| Compound | Symmetry | Case | Functional | Remark | Result | experiment |
|---|---|---|---|---|---|---|
| magnesium orthovanadate | #64 | Na on the Mg site (Na(Mg)) (site 2 of 2), 1 of 6 replaced | r2SCAN | - | calculated widest gap in the density of states around EF 3.397 eV; calculated energy separation between the highest filled and lowest empty states 0.000 eV | undoped Mg3V2O8 (Cmce): optical gap = 3.85 eV (fundamental absorption boundary, optical absorption) |
| HgZn3S2Se2 | P3m1 | neutral S interstitial, 48-atom cell | r²SCAN+D3(BJ) | - | calculated widest gap in the density of states around EF 0.521 eV; calculated energy separation between the highest filled and lowest empty states 0.521 eV | - |
| calcium selenite | #14 | P on the O site (P(O)) (site 2 of 3), 1 of 24 replaced | DSH | doubtful | calculated widest gap in the density of states around EF 3.643 eV | - |
| Cd2HgZnS4 | #82 | neutral S interstitial (S(i)), simulation box of 32 atoms | MGGAC | - | calculated widest gap in the density of states around EF 1.583 eV; calculated energy separation between the highest filled and lowest empty states 1.583 eV | - |
| In2Se5 | I4/m | neutral In vacancy, 28-atom cell | r²SCAN50 | - | calculated widest gap in the density of states around EF 1.571 eV; net spin magnetisation per cell 2.999 μB; largest on-site spin moment 0.272 μB | - |
| GdSeO3Cl | Pnma | F substituting for O (2-fold site), 1 in 12 | r2SCAN | - | calculated widest gap in the density of states around EF 1.582 eV; calculated energy separation between the highest filled and lowest empty states 1.327 eV | - |
| Sc2In2GaN5 | R3m | neutral Sc vacancy (site 1 of 2), 30-atom cell | r2SCAN | doubtful: the moment doesn't fit the electron count, so bands are partly filled on this k-mesh | calculated widest gap in the density of states around EF 2.084 eV; calculated energy separation between the highest filled and lowest empty states 0.000 eV | - |
| NaLiPo | #129 | - | TM | - | calculated widest gap in the density of states around EF 1.409 eV; calculated energy separation between the highest filled and lowest empty states 1.409 eV | - |
| Ga2Al3As5 | #5 | neutral missing Al atom (V(Al)) (site 2 of 2), simulation box of 40 atoms | r2SCAN | - | calculated widest gap in the density of states around EF 1.296 eV; calculated energy separation between the highest filled and lowest empty states 0.085 eV | - |
| Ca2LuSbO6 | R-3 | - | AM05 | - | calculated widest gap in the density of states around EF 3.720 eV; calculated energy separation between the highest filled and lowest empty states 3.720 eV | - |
| cesium hexachloroplumbate(IV) | #147 | neutral missing Cs atom (V(Cs)), simulation box of 27 atoms | PBEsol | - | calculated widest gap in the density of states around EF 3.697 eV; calculated energy separation between the highest filled and lowest empty states 0.000 eV | - |
| cubic magnesium peroxide | - | Pb on the Mg site (Pb(Mg)), 1 of 16 replaced | PBEsol | - | calculated widest gap in the density of states around EF 2.551 eV; calculated energy separation between the highest filled and lowest empty states 2.551 eV | MgO2 (Pa-3): optical gap = 4.41 eV (nanostructure, UV-Vis absorption) |
| Ba3AlN3 | #176 | In on the Al site (In(Al)), 1 of 6 replaced | GW (G₀W₀@r²SCAN) | - | calculated widest gap in the density of states around EF 0.470 eV; calculated energy separation between the highest filled and lowest empty states 0.470 eV | - |
| Sr2BN2F | Pnma | P substituting for N (6-fold site), 1 in 16 | r2SCAN | - | calculated widest gap in the density of states around EF 2.889 eV; calculated energy separation between the highest filled and lowest empty states 2.889 eV | - |
| tetragonal lead titanium oxide | #99 | vanadium on the Ti site, 8.33% V doping | HSE06 | - | calculated widest gap in the density of states around EF 3.229 eV; calculated energy separation between the highest filled and lowest empty states 3.229 eV; net spin magnetisation per cell 1 μB | - |
| RbSe | #157 | Cs on the Rb site (Cs(Rb)) (site 1 of 2), 1 of 18 replaced | PBEsol | - | calculated widest gap in the density of states around EF 0.789 eV; calculated energy separation between the highest filled and lowest empty states 0.789 eV | - |
| Cd7ZnS5Se3 | #156 | neutral S-on-Se antisite defect (S(Se)) (site 3 of 3), simulation box of 48 atoms | HSE06 | - | calculated widest gap in the density of states around EF 1.645 eV; calculated energy separation between the highest filled and lowest empty states 1.645 eV | - |
| MgHOF | #62 | P on the O site (P(O)), 1 of 8 replaced | HSE06 | - | calculated widest gap in the density of states around EF 1.789 eV; calculated energy separation between the highest filled and lowest empty states 1.789 eV; net spin magnetisation per cell 1 μB | - |
| ScIn3S6 | R3 | As substituting for S (site 2 of 2), 1 in 18 | vdW-DF-cx | doubtful | calculated widest gap in the density of states around EF 0.352 eV | - |
| Sc2GaAlN4 | #12 | neutral Al-on-Sc antisite defect (Al(Sc)), simulation box of 32 atoms | DD-r²SCANH | - | calculated widest gap in the density of states around EF 2.756 eV; calculated energy separation between the highest filled and lowest empty states 2.756 eV | - |
| Zn2GeSiP4 | #82 | B on the Si site (B(Si)), 1 of 4 replaced | HSE06 | - | calculated widest gap in the density of states around EF 1.785 eV; calculated energy separation between the highest filled and lowest empty states 0.000 eV | - |
| CdHgS2 | I-42d | neutral S vacancy, 32-atom cell | r2SCAN | - | calculated widest gap in the density of states around EF 1.272 eV; calculated energy separation between the highest filled and lowest empty states 1.272 eV | - |
| K2HF | #123 | Ba on the K site (Ba(K)) (next to 4 F and 2 H), 1 of 16 replaced | HSE06 | - | calculated widest gap in the density of states around EF 4.334 eV; calculated energy separation between the highest filled and lowest empty states 0.000 eV; largest on-site spin moment 0.086 μB | - |
| CsRb3Cu2P2 | #6 | K on the Cs site (K(Cs)), 1 of 4 replaced | r2SCAN | - | calculated widest gap in the density of states around EF 1.274 eV; calculated energy separation between the highest filled and lowest empty states 1.274 eV | - |